Simulation summary

- monoclinic MnS2O7 [C2], pH: 7: a Pourbaix diagram (r²SCAN+rVV10, with tabulated energies of ions and oxides) Gibbs free energy relative to the stable Pourbaix phases at 0.6 V and pH 7 0.31 eV atom⁻¹, mole fraction of constituent elements other than O and H leached or evolved as gas at 0.6 V, pH 7 100 %, Pilling–Bedworth ratio for the O-containing solids formed at pH 7 and 0.6 V 0.0